Simulation summary

With r²SCAN, we obtain for CaAgP (space group P-62m) a volume of 19.9 Å³ per atom. As measured, it has a volume of 19.93 Å³/atom (diffraction). Calculations on ZrNb2Al2 (space group P4/mbm) with GGA-PBEsol yield an elastic constant C33 of 228.1 GPa, an elastic constant C44 of 107.2 GPa, a Poisson's ratio (Hill average) of 0.235, a longitudinal speed of sound in a polycrystal of 6.615 km/s, a transverse speed of sound in a polycrystal of 3.892 km/s and an elastic Debye temperature of 492.4 K. With r²SCAN, we obtain for LaZn2Al2 (space group P4/nmm) an interband ε2 (3 eV) of 17 and an interband ε2 (5 eV) of 8.4. With PBE0, we obtain for Al on Hf's site next to F on O's site in HfZrO4 (space group Pc) (an ordered alloy) a binding energy (positive if they attract) (Al_Hf(0) + F_O(+1) → Al_Hf–F_O(+1)) of 0.22 eV, a binding energy (positive if they attract) (Al_Hf(-1) + F_O(+1) → Al_Hf–F_O(0)) of 0.58 eV, a binding energy (positive if they attract) (Al_Hf(-1) + F_O(0) → Al_Hf–F_O(-1)) of 0.44 eV and a binding energy (positive if they attract) (Al_Hf(-1) + F_O(-1) → Al_Hf–F_O(-2)) of 0.33 eV. Calculations on manganotapiolite (manganese(II) tantalate) with HSE06, on the structure from r²SCAN+U, of the electrons alone, at long wavelengths yield a refractive index of 2.191 and a birefringence of 0.044. In experiments on MnTa2O6 (manganotantalite, Pbcn), the size of the birefringence is 0.15 (single crystal, at 589 nm). Calculations on Bi2OSF2 (space group Pmc21) with r²SCAN+SOC yield a valence spin splitting of 10 meV and a conduction spin splitting of 330 meV. With r²SCAN, we obtain for Ba2MgAg6In (space group C2/m) a states at the Fermi level per eV per atom of its element (Ba 5d) of 0.81, a states at the Fermi level per eV per atom of its element (Ag 4d) of 0.044, a states at the Fermi level per eV per atom of its element (In 5s) of 0.071 and a states at the Fermi level per eV per atom of its element (In 5p) of 0.71. Calculations on LaRhTl (space group P-62m) with r²SCAN yield a states at the Fermi level of 0.76 per eV per atom. With r²SCAN+rVV10 with HSE06 band edges, we obtain for hafnium oxide (210) [Pca21] covered by Pd3B(010) [Pnma] (remark: this method failed a lab check: a barrier's change between two metals on one substrate) an electron barrier of 2.61 eV and a hole barrier of 3.43 eV. With r²SCAN, we obtain for Ni3Ge (space group P63/mmc) ([1-100] axis strained uniaxially by +2.4%) a lowest optical phonon at the zone centre (negative if imaginary) of 29.82 cm⁻¹. Calculations on Th2Ru6C5 (space group P4/mbm) with r²SCAN yield an absorption of a small sphere in water (400 to 700 nm) of 12 μm²/μm³ and an absorption of a small sphere in water (700 to 1350 nm) of 4.4 μm²/μm³. Calculations on a-In-Ga-Zn-O (cation ratio In:Ga:Zn = 44:28:28) with r²SCAN+rVV10 (remark: a learned potential made the glass) yield a density of 6.14 g/cm³. With r²SCAN, we obtain for InSbS4 (space group P2/m) a bulk modulus of 24 GPa. With HSE, we obtain for cadmium metagermanate (CdGeO3) (space group R-3c) a calculated band gap of 2.86 eV. Calculations on the 119Sn Mössbauer spectrum of InSnF3 (space group Cm) with r²SCAN+rVV10 yield an isomer shift against CaSnO3 or SnO2 (Sn) of 3.12 mm/s, a quadrupole splitting (Sn) of 1.79 mm/s, a field gradient Vzz (Sn) of -21.5 ×10²¹ V/m² and a field gradient's asymmetry (Sn) of 0.13. Calculations on aluminium triiodide (AlI3) (space group P21/c) with GGA-PBEsol yield an energy of formation of -0.61 eV per atom. Measurements on AlI3 (P21/c) find a formation enthalpy of -74 kcal/mol (298 K). With MACE-MPA-0 (machine-learned potential), we obtain for K2TlAsCl6 (space group R3) ((11-20)-plane biaxial strain: +1.6%) a lowest optical phonon at the zone centre (negative if imaginary) of 30.99 cm⁻¹. With r²SCAN+rVV10, we obtain for the alumina(100) [C2/m]/tin(IV) fluoride (001) [I4/mmm] interface a work of separation of 0.27 J/m², a shortest distance across of 2.22 Å and an interface dipole of 0.06 eV. With GGA-PBEsol, we obtain for Cu2ZnSiS4 (space group Pc) (+1% uniaxial strain along [100]) (remark: without LO-TO splitting) a top optical phonon of 500 cm⁻¹. Calculations on Fr2PdS2 (space group Immm) with HSE yield a calculated least direct gap of 2.62 eV, a calculated band gap with spin-orbit coupling of 2.06 eV and a calculated least direct gap with spin-orbit coupling of 2.61 eV. With r²SCAN, we obtain for LuYV2O8 (space group I-4m2) an energy above hull of 2 meV/atom, a cohesive energy of 6.65 eV/atom and a density of 5.25 g/cm³. Calculations on MgIrO4 (space group P21/c) with HSE yield a hole mass in the heaviest direction of 8.8 m_e, a hole density of states mass of 3.2 m_e and an effective density of valence states at 300 K of 1.5e+20 per cm³. Calculations on a neutral vanadium vacancy (Vac_V) in VFe4Al3 (space group P4/mmm) (32-atom supercell) with r²SCAN (remark: doubtful) yield a mean outward shift of the defect site's first shell of neighbours of -0.057 Å and a largest shift of a host atom of 0.106 Å. With r²SCAN+SOC, we obtain for TlAgI2 (space group I4/mcm) a undoped carriers of each sign (900 K) of 1.2e+16 per cm³. With r²SCAN, we obtain for Ba3Bi2CdO9 (space group P-3m1) a resistivity times mean free path along worst axis of 158 ×10⁻¹⁶ Ω m². Calculations on CaCu5-type GdCo5 with r²SCAN yield a volume of 13.9 Å³ per atom. In the lab, it shows a volume of 14.16 Å³/atom (diffraction). Calculations on CO2 (space group P42/mnm) (at 1.5 GPa) with HSE06+D3 yield a volume of 13.2 Å³ per atom. In the lab, CO2 (Pa-3) at ambient pressure shows a volume of 14.82 Å³/atom (150 K, diffraction). With GGA-PBEsol, we obtain for CaNiF6 (space group R-3) a calculated widest gap near the Fermi level of 1.605 eV and a calculated gap between filled and empty levels of 1.605 eV. Calculations on MgZn3Te4 (space group P-43m) with r²SCAN yield a lowest optical phonon at the zone centre (negative if imaginary) of 55.77 cm⁻¹, a mean electronic relative permittivity of 7.030, a long-wavelength refractive index (mean over directions) of 2.651 and a birefringence (extraordinary less ordinary index) of 0.000. Calculations on Sc3TaCo4 (space group P4/mmm) ((001)-plane biaxial strain: +2%) with r²SCAN yield a density of states within about 0.2 eV of the Fermi level of 0.930 states/eV per atom, an energy relative to the unstrained cell of 8.186 meV/atom and a mean in-plane stress, positive in tension of 4.184 GPa. With Boltzmann equation in r²SCAN, we obtain for SrH2Cl4 (space group Fdd2) a mean width of the phonons, as a share of their frequency, at 300 K by the Boltzmann equation in r2SCAN of 39.64 %. With r²SCAN, we obtain for ZrPd2Cu (space group Pmmn) a quadrupole coupling size (Pd) of 47.4 MHz, a highest NQR line (Pd) of 13.5 MHz, a field gradient Vzz (Cu) of 5.50 ×10²¹ V/m², a field gradient's asymmetry (Cu) of 0.19, a quadrupole coupling size (Cu) of 29.3 MHz and a highest NQR line (Cu) of 14.7 MHz.